DFT results

Crystal; Symmetry; Case; lab value; Functional; Remark; Volume [A^3/atom]
InHOS; P21/m; -; -; r2SCAN; -; 15.7
Ca3B6O11(OH)2; P-1; -; -; r2SCAN; -; 9.4
Ba3In2As4; C2/c; -; -; r2SCAN+rVV10; -; 32.0
Ba2Ag4Sb3As; P-4m2, #115; -; -; r2SCAN+rVV10; -; 25.9
beta-Ga2O3; C2/m; at 10 GPa; Ga2O3 (C2/m) at ambient pressure: volume = 10.44 Å³/atom (273 K, diffraction); PET-OMat-S (machine-learned potential); -; 10.4
α-PdCl2; Pnnm, #58; -; volume = 23.33 Å³/atom (diffraction); r2SCAN; -; 24.5
ScNaSe2; R3m, #160; -; -; PET-OMAD-S (machine-learned potential); -; 25.0
4H-Ag; P63/mmc; +2% uniaxial strain along [11-20]; unstrained Ag (P63/mmc): volume = 18.04 Å³/atom (diffraction); r2SCAN; -; 17.4
NbCrIr2; P4/mmm; -; -; r2SCAN; -; 14.9
Sc3MnPd4; P4/mmm, #123; -; -; MACE-MPA-0 (machine-learned potential); -; 17.5
YSbO2F2; P-4m2, #115; -; -; optB88-vdW; -; 14.1
Au4Ag5; I4/mmm, #139; -; -; SevenNet-0 (machine-learned potential); -; 18.1
ErWB4; Pbam, #55; -; -; r2SCAN; -; 10.4
Hg5Cd5Te2S8; I-4, #82; -; -; r2SCAN+rVV10; -; 26.8
Cu2MnGeS2Te2; C2, #5; -; -; PBEsol; -; 22.2
Sr2Mo0.75Ru0.25O4; I4/mmm, #139; randomly mixed alloy; -; r2SCAN+U; One of its two starts of the spins gave no result, and may have been far lower, so its energies are only upper limits; 14.2
Ta3TiW4; P4/mmm, #123; -; -; LDA; -; 16.0
Y2GaN3; Immm, #71; -; -; rev-vdW-DF2; -; 13.1
Ni3N; P6322, #182; -0.5% uniaxial strain along [1-100]; -; PET-OMat-S (machine-learned potential); -; 9.8
chalcopyrite AgAlS2; -; -; volume = 20.80 Å³/atom (diffraction); LAK; -; 22.1
perovskite CaMnO3; Pnma, #62; -; -; r2SCANh; -; 10.2
La3N2; P-3m1, #164; -; -; r2SCAN+rVV10; -; 23.0
MoRu6Ga5; Immm; -; -; r2SCAN; -; 13.7
LaIn0.125Y0.875O3; Pnma, #62; randomly mixed alloy; -; r2SCAN; -; 15.1
La2Ag2Ga3; C2/m; -; -; r2SCAN; -; 22.3
K4InI3Br2; C2/m; -; -; r2SCAN; -; 41.1
B2AsBi; R3m, #160; -; -; r2SCAN; -; 17.1
Ta5Pd2; I4/mmm, #139; -; -; MACE-MPA-0 (machine-learned potential); -; 17.3
Rb2KGaSb2; Ibam, #72; -; -; r2SCAN+rVV10; -; 38.4
BaPb2BrF5; P4/nmm; -; -; r2SCAN; -; 19.2
cubic SrCoO3; -; -; volume = 11.23 Å³/atom (diffraction); r2SCAN; -; 11.0
TaNb2W5; Fmmm, #69; -; -; PET-MAD-S 1.6 (machine-learned potential); -; 16.7